DFT results

- Tl2Pb2O3 (C2/c): r²SCAN mean atomic volume 22.7 A^3/atom
- MoCo$_6$Ti$_5$ intermetallic (Cmmm): PET-OMat-S (machine-learned potential) ΔE$_f$ -0.30 eV per atom
- FeAl intermetallic (Pm-3m): HSEsol ΔE$_f$ -0.16 eV per atom [expt.: formation enthalpy = -50 kJ/mol (thermochemical measurement)]
- Tb2PBr2 (P-3m1): r²SCAN reflectivity difference ΔR between polarisations at λ = 555 nm 22 points
- magnesium rhodium phosphide (MgRhP) (P2$_1$/c): r2SCAN+rVV10 ΔE$_f$ -0.77 eV per atom
- Re(0001) on Si2N2O(110) (sinoite structure): r2SCAN+rVV10 (remark: this method failed its lab check) interface separation energy 2.20 J/m^2, work of adhesion W$_{ad}$ (at most 2γ_metal) 2.20 J/m^2, contact angle (CA) 108 degrees
- D023 Cu$_3$Zn: r²SCAN width of the hyperbolic region 0.00 eV, mean imaginary dielectric constant ε₂ due to interband transitions at wavelengths of 800 to 2500 nm 35
- FeCoGa intermetallic (I4mm): r²SCAN calculated band gap 0.00 eV